Simulation summary

- Cu<sub>2</sub>Ga<sub>2</sub>Se<sub>3</sub>S in C2, monoclinic: PET-OMAD-S (machine-learned potential) mean atomic volume 21 Å^3/atom
- NaCu<sub>2</sub>CoF<sub>6</sub> in P1, triclinic: r²SCAN+U mean atomic volume 12 Å^3/atom
- Mg3MnO4 in Pmmm, -0.8% biaxial strain in the (010) plane: LDA mean atomic volume 9 Å^3/atom
- MnSn<sub>2</sub> in Fddd, orthorhombic: r2SCAN mean atomic volume 21 Å^3/atom [measured: MnSn2 (I4/mcm): volume 19.94 Å³/atom (157 K, diffraction)]
- Ag<sub>2</sub>Zr(PO<sub>4</sub>)<sub>2</sub> in P-3, trigonal: r2SCAN mean atomic volume 14 Å^3/atom
- BaZnAlGa<sub>2</sub> in Imm2, orthorhombic: LDA mean atomic volume 21 Å^3/atom
- V<sub>2</sub>Ga in I4/mmm, tetragonal: MS-PBEl mean atomic volume 14 Å^3/atom
- CsCl-type TiOs: r2SCAN mean atomic volume 15 Å^3/atom [measured: volume 14.47 Å³/atom (diffraction)]
- Y<sub>2</sub>Si<sub>2</sub>O<sub>7</sub> in Fd-3m, cubic: HSE06 mean atomic volume 10 Å^3/atom [measured: Y2Si2O7 (C2/m): volume 12.92 Å³/atom (280 K, diffraction)]
- MoS<sub>3</sub> in Pbcn, orthorhombic: PBEsol mean atomic volume 24 Å^3/atom
- NiPdAu in Cmcm, orthorhombic: r2SCAN mean atomic volume 15 Å^3/atom
- KPbBiCl<sub>6</sub> in P-31c, trigonal: r²SCAN+rVV10 mean atomic volume 33 Å^3/atom
- La<sub>2</sub>YbSnO<sub>6</sub> in R-3, rhombohedral: r2SCAN mean atomic volume 15 Å^3/atom
- Ba6IrN in C2/m: r²SCAN+rVV10 mean atomic volume 44 Å^3/atom
- K<sub>3</sub>PtF in Pm-3m, cubic: r2SCAN mean atomic volume 26 Å^3/atom
- HfH<sub>2</sub>Te in R3m, rhombohedral: r2SCAN mean atomic volume 14 Å^3/atom